DFT results

Compound & Symmetry & Case & Functional & Cell volume per atom [Å^3/atom] & measured \\
\hline
half-Heusler LuNiSb & F-43m & - & PBEsol & 19.6 & volume = 20.04 Å³/atom (diffraction) \\
orthorhombic Ag8NbV & Cmmm & - & PET-OMat-S (machine-learned potential) & 17.4 & - \\
Mg2Ta2O5 & C2/m & - & r2SCAN & 10.7 & - \\
orthorhombic lithium dihydrogen arsenate & Pna21 & - & r2SCAN & 11.3 & volume = 11.31 Å³/atom (diffraction) \\
monoclinic Pd7Te3 & C2/m & - & r2SCAN & 17.9 & - \\
KTaO3 & Cmmm & - & PBEsol & 13.3 & KTaO3 (Pm-3m): volume = 12.69 Å³/atom (298 K, diffraction) \\
orthorhombic Cu2F6Zn & Pnnm & - & r2SCAN & 12.0 & - \\
orthorhombic Ru5Si & Cmmm & - & HSE06 & 13.2 & - \\
Pd6SnBi2 & I4mm & - & r2SCAN+rVV10 & 19.0 & - \\
CaCoIr3Sn2Sb10 & P1 & - & r2SCAN & 23.7 & - \\
orthorhombic Br3Ca2Cl4Cs3 & Immm & - & r2SCAN+rVV10 & 35.6 & - \\
cubic Ir7Rh & Fm-3m & - & r2SCAN & 14.1 & - \\
BaKr2F6 & C2/m & - & r2SCAN & 21.0 & - \\
orthorhombic Al3V12W & Pmmm & - & r2SCAN & 13.8 & - \\
Ni2SeO & Fmmm & - & PBEsol & 13.4 & - \\
rhombohedral O8Zr5 & R-3m & - & MACE-MPA-0 (machine-learned potential) & 14.0 & - \\
monoclinic Ge4SSe2Te & P2/m & under 3 GPa & vdW-DF3-opt1 & 21.5 & - \\
tetragonal CoY3Zn2 & P4/mmm & under 2 GPa & SevenNet-0 (machine-learned potential) & 20.9 & - \\
orthorhombic AlGa3Y2Zn4 & C222 & - & HSE06 & 18.3 & - \\
rock-salt magnesium sulfide & - & - & r2SCAN+rVV10 & 17.5 & volume = 17.61 Å³/atom (diffraction) \\
rhombohedral titanium disulfide & R-3m & under 2 GPa & rev-vdW-DF2 & 19.5 & TiS2 (C2/m) at ambient pressure: volume = 39.12 Å³/atom (diffraction) \\
tetragonal HgNaPS4 & I-4 & - & r2SCAN & 26.8 & - \\
Ti5VC3N3 & P3m1 & - & r2SCAN & 9.6 & - \\
orthorhombic CdCl2SSn & Cmcm & - & r2SCAN+rVV10 & 24.6 & - \\
triclinic C7H9LiO9S & P-1 & - & r2SCAN+rVV10 & 9.1 & - \\
tetragonal Au9PdPt2 & P4/mmm & - & r2SCAN & 16.9 & - \\
tetragonal Co2FeGa & P4/mmm & - & r2SCAN+rVV10 & 11.4 & Co2FeGa (Fm-3m): volume = 11.80 Å³/atom (diffraction) \\
trigonal N4RuTiW2 & P-3m1 & - & r2SCAN+SOC & 10.0 & - \\
tetragonal InNb6Tl & P-4m2 & (2,2) superlattice & SG4 & 18.3 & - \\
monoclinic Cs2H2O7P2 & C2/c & - & r2SCAN & 15.9 & volume = 15.86 Å³/atom (diffraction) \\
orthorhombic Cl5KPbTl2 & Cmc21 & - & r2SCAN+rVV10 & 32.0 & - \\
filled skutterudite P12PrRu4 & - & - & r2SCANh & 15.4 & - \\